First-principles data

Li5ReN4 (space group Pmmn, orthorhombic) / r2SCAN / formation energy per atom: -0.80 eV/atom
Y5Zr3 (space group Cmmm, orthorhombic) / r2SCAN / C_abs/V of a small sphere in water (400–700 nm): 18 μm²/μm³ / C_abs/V of a small sphere in water (700–1350 nm): 5.7 μm²/μm³
Cu3B7O13I (space group F-43c) / r2SCAN (remark: has imaginary modes; without LO-TO splitting) / highest Γ-point phonon frequency: 1228 1/cm
Cs4Au2HBr (space group P2/m) / r2SCAN+rVV10 shifted to the HSE06 gap / long-wavelength limit of the optical refractive index n∞: 1.89 / electronic dielectric constant: 3.56 / 589 nm refractive index: 1.99 / long-wavelength Δn: 0.006 / birefringence Δn at 589 nm: 0.016 / Abbe number: 9.8
SrGa2UBr8 (space group P2/m, monoclinic) / r2SCAN+U / E_above_hull: 118 meV/atom / volumetric mass density: 4.09 g/cc
YOs2P2 (space group I4/mmm) / HSE06 / lowest zone-center optical phonon frequency (negative if imaginary): 91.84 1/cm
LiGdNiSn (space group F-43m) / r2SCAN / spacing between the uppermost valence band and the next one of like spin: 0.13 eV
ErOs2 (space group Fd-3m, cubic) / PBEsol / cell volume per atom: 17.3 A^3/atom
SrPtO3 (space group P6_3mc, hexagonal), cell parameters taken from SrNiO3 / HSE06 / lowest zone-center optical phonon frequency (negative if imaginary): -68.90 1/cm
Sr3Ga3Ge2NbO14 (space group P321, trigonal) / r2SCAN / cell volume per atom: 13.6 A^3/atom
Eu(H2SO4)2(HSO4)2 (space group P-1) / r2SCAN+rVV10 / magnetic moment: 0.26 μB per atom
SrAg2SnF8 (space group P2/m, monoclinic) / r2SCAN shifted to the HSE06 gap / photon energy at which the direct absorption coefficient reaches 1 μm⁻¹: 4.11 eV / theoretical energy difference ΔE (absorption onset minus band gap): 0.83 eV / photon energy at which the direct absorption coefficient reaches 10 μm⁻¹: 7.15 eV / 589 nm absorption coefficient due to k-conserving transitions: 0.00 per μm / ideal PCE at 0.5 μm absorber thickness (direct transitions only): 0.4 %
Na3LiP2O7 (space group C2221) / r2SCAN / cell volume per atom: 11.7 A^3/atom
Mn9Fe4Ga11 (space group Cmmm, orthorhombic) / r2SCAN / ρλ along the worst axis: 39.1 ×10⁻¹⁶ Ω m² / degree of spin polarization of the current: -1 %
orthorhombic germanium monosulfide, CB electrons / r2SCAN + SOC / Seebeck coefficient at 900 K and a carrier concentration of 1e+18 cm⁻³: -700 μV/K / Seebeck coefficient at 900 K and a carrier concentration of 1e+19 cm⁻³: -504 μV/K / Seebeck coefficient at 900 K and a carrier concentration of 1e+20 cm⁻³: -309 μV/K / Seebeck coefficient at 900 K and a carrier concentration of 1e+21 cm⁻³: -131 μV/K
PbSnO3 (lead metastannate) (space group R-3, rhombohedral), under uniaxial strain of +4.5% in the [1-100] direction, other dimensions fixed / HSE06 / theoretical bandgap: 4.00 eV [experiment: unstrained PbSnO3 (Fd-3m): band gap = 2.8 eV (powder, UV-vis diffuse reflectance)]
PbTi2O6 (space group C2/m, monoclinic), interstitial Pb, in equilibrium with the competing phases the host would decompose into / r2SCAN with HSE06 band edges (remark: further charges may be stable) / formation energy (charge +4, Fermi level at VBM): -4.07 eV / formation energy (charge +3, Fermi level at VBM): -1.99 eV / formation energy (charge +1, Fermi level at VBM): 2.33 eV / formation energy (charge 0, Fermi level at VBM): 4.55 eV
Y4Ge3Si (space group Pmm2, orthorhombic) / r2SCAN / formation energy per atom: -0.95 eV/atom
SrAg5Sn2 (space group Immm, orthorhombic) / r2SCAN / number of electrons in occupied 4d states per Ag atom: 9.8 / centroid of the occupied Ag 4d PDOS (EF = 0): -4.89 eV / number of electrons in occupied 5s states per Sn atom: 1.6 / centroid of the occupied Sn 5s PDOS (EF = 0): -7.51 eV / number of electrons in occupied 5p states per Sn atom: 3.4 / centroid of the occupied Sn 5p PDOS (EF = 0): -2.52 eV
La8Rh3Ir2 (space group C2/m, monoclinic) / r2SCAN / saturation magnetic polarisation Js: 0.012 T / DOS spin polarization at EF: 17 %
K3TbSi2O7 (space group P6_3/mcm, hexagonal) / r2SCAN / shear modulus: 49.6 GPa / modulus of elasticity in tension: 127 GPa / Poisson ratio (ν): 0.28 / volumetric mass density: 3.63 g/cc / modulus of hydrostatic compression: 96.0 GPa / elastic anisotropy (universal index): 0.03
Hf2NiP (space group P2_1/m, monoclinic) / r2SCAN / electronic DOS at the Fermi energy: 0.51 per eV per atom
Ba2BiInS5 (space group Cmc2_1, orthorhombic), Mg-for-In substitution / r2SCAN+rVV10 with HSE06 band edges (remark: further charges may be stable) / (+/−) level relative to the valence band maximum: 0.49 eV / (+/−) level's depth below the conduction band minimum: 1.79 eV
Bi4CoS7 (space group C2/m, monoclinic) / HSE06 / theoretical bandgap: 1.69 eV